When C$_{2}$OTi$_{3}$ [C2/m] is calculated with DFT-r2SCAN, the C11 is 477 GPa, the C12 is 133 GPa, the C13 is 132 GPa, the C22 is 490 GPa, the C23 is 138 GPa and the C33 is 475 GPa.

When Fm$\bar{3}$m barium telluride (100) grown on Fm$\bar{3}$m lead sulfide (111) is calculated with r2SCAN+rVV10, the work of separation per unit area is 0.32 J/m2, the closest atomic contact across the interface is 3.19 angstrom and the interfacial dipole energy is -0.08 eV.

When Ba$_{3}$O$_{6}$U [P2$_{1}$/c] is calculated with DFT-r2SCAN, the d$_{NN}$(U–O) is 2.08 angstrom and the d$_{NN}$(Ba–O) is 2.61 angstrom.

When F$_{5}$NiSr [P2$_{1}$2$_{1}$2$_{1}$] is calculated with r2SCAN+U, the Ni local moment is 0.93 μB.

We ran DFT-HSE06 on CaInP [P4/nmm] and found that its calculated E$_{gap}$ is 0.00 eV.

We ran DFT-r2SCAN on Ag$_{5}$SnSr$_{6}$ [Cmmm] and found that its product of resistivity and electron mean free path along the least favourable axis is 25.7 ×10⁻¹⁶ Ω m².

When AgBaTe$_{3}$Y [Cmcm] is calculated with r2SCAN+rVV10, the gravimetric heat capacity at constant volume (298 K) is 0.204 J g⁻¹ K⁻¹.

When ordered Zr$_{0.75}$Ti$_{0.25}$N [R$\bar{3}$m] is calculated with DFT-r2SCAN, the percent change in lattice parameter a per 1% change in volume is 0.34 and the percent change in lattice parameter c per 1% change in volume is 0.32.

We ran r2SCAN with HSE06 band edges on a cobalt-on-zinc substitution in MoO$_{7}$TeZn$_{2}$ [P2$_{1}$] (site 2a at 0.02 0 0.26) and found that its no-phonon line energy for electron trapping by the defect in charge state +1 is 3.10 eV, its reorganisation energy λ for electron capture by a centre of charge +1 is 0.69 eV, its mean energy of the phonons coupled to electron capture by a center of charge +1 is 72 meV, its Huang–Rhys factor (lower bound) for electron capture in the +1 charge state is 9.7, its classical barrier for nonradiative electron capture in the +1 charge state is 2.08 eV and its peak emission energy E$_{em}$ for electron capture at charge +1 (if radiative) is 2.41 eV.

We ran DFT-HSE06 on a defect pair of a titanium-on-indium substitution and an indium vacancy in bixbyite indium oxide and found that its E$_{bind}$ (Ti$_{In}$ (q = +1) + V$_{In}$ (q = -3) -> (Ti$_{In}$-V$_{In}$) (q = -2), energy released on pairing) is 1.55 eV.

When the (10$\bar{1}$0) surface plane of Ga$_{3}$Nb$_{2}$Pt [P6$_{3}$/mmc] (4.5 Å film) is calculated with DFT-HSE06, the WF is 4.14 eV.

We ran PET-OMat-S (machine-learned potential) on NbPtRu$_{2}$ [P4/mmm] and found that its formation energy is -0.37 eV per atom.

When interstitial barium in AgAsBa [P6$_{3}$/mmc] (in the growth that favours it most) is calculated with r2SCAN+rVV10 with HSE06 band edges, the formation energy (charge +2, Fermi level at VBM) is 3.77 eV, the formation energy (charge +1, Fermi level at VBM) is 4.21 eV and the formation energy (charge 0, Fermi level at VBM) is 4.88 eV.

We ran r2SCAN+U on the (101) surface of Ba2FeGe2O7 [P-421m] (ending in O over Ba, 2 O, Ge and FeO, from the bulk band edges) and found that its valence band maximum below the vacuum level is 3.72 eV.

When AsFeMg$_{2}$O$_{6}$ [R3] is calculated with r2SCAN+U, the max. phonon frequency is 743 1/cm, the highest Γ-point LO phonon wavenumber is 736 1/cm, the average phonon frequency is 409 1/cm, the Debye temperature from the mean phonon frequency is 785 K, the largest phonon band gap is 52 1/cm and the phonon zero-point energy E$_{ZP}$ is 76.1 meV atom⁻¹.

We ran DFT-r2SCAN on F$_{6}$MoPb [P$\bar{1}$] and found that its crystal density is 6.45 g cm⁻³, its decomposition energy (negative if stable) is -24 meV atom⁻¹ and its cohesion energy is 4.37 eV per atom.

We ran DFT-PBEsol on a neutral B vacancy (site 2 of 3) in ScAl2B3N6 [Cm] (36-atom cell, from the pure elements) and found that its formation energy is 4.43 eV.

We ran DFT-r2SCAN on the (001) surface plane of AgAsPtS$_{2}$ [Cmc2$_{1}$] (outermost layer S, subsurface S and AgPt) and found that its WF is 5.88 eV.

We ran DFT-r2SCAN on Ag$_{2}$BaCa$_{2}$In$_{2}$ [R$\bar{3}$m] and found that its ε″ (interband, 3 eV) is 8.5 and its ε″ (interband, 5 eV) is 4.0.

When Ag$_{3}$CuNb$_{2}$ [P$\bar{6}$m2] is calculated with DFT-HSE06, the volume is 16.4 A^3/atom.

When AgAlHfPd [F$\bar{4}$3m] is calculated with DFT-r2SCAN (remark: without LO-TO splitting), the highest phonon wavenumber at q = 0 (without LO–TO splitting) is 226 1/cm.

We ran DFT-r2SCAN on BaO$_{6}$Ru$_{2}$ [P$\bar{3}$1m] and found that its specific heat capacity at 300 K is 0.397 J g⁻¹ K⁻¹.

When CoCu$_{3}$O$_{6}$ [Cmmm] is calculated with r2SCAN+U, the real part of the dielectric constant at a wavelength of 633 nm is 5.0 and the imaginary part of the dielectric constant at a wavelength of 633 nm is 15.

We ran DFT-r2SCAN on CrSiTe$_{3}$ (chromium silicon telluride) [R$\bar{3}$] (remark: the magnetic order is undecided) and found that its largest local moment is 3.22 μB, its μ_0M_s is 0.24 T and its energy of the lowest non-ferromagnetic order relative to the ferromagnetic state is 1 meV per magnetic atom. When CrSiTe3 (R-3) is measured, the ordered moment is 2.8 μB (rhombohedral van der Waals layered, single crystal, for Cr, 2 K, isothermal magnetization) and the saturation moment per atom is 0.56 μB (single crystal, 2 K, vibrating sample magnetometry).